Simulation summary

At the GGA-PBEsol level, Mn3Pb in P6_3/mmc shows a lattice constant a of 5.514 Å, a lattice constant c of 4.264 Å, a density of 11.00 g/cm³ and a mean distance to the nearest neighbour of 2.478 Å.

According to r²SCAN, Sr3V2O8 in R-3m (-2.4% biaxial strain in the (0001) plane) has a lattice constant a of 5.475 Å, a lattice constant c of 20.43 Å, a density of 4.628 g/cm³, a mean distance to the nearest neighbour of 1.884 Å, a shortest distance from V to its first shell of neighbours of 1.700 Å and a longest distance from V to its first shell of neighbours of 1.703 Å. Measurements on unstrained Sr3V2O8 (R-3m) find a = 5.619, c = 20.105 Å (powder, 295 K, combined X-ray and neutron Rietveld refinement).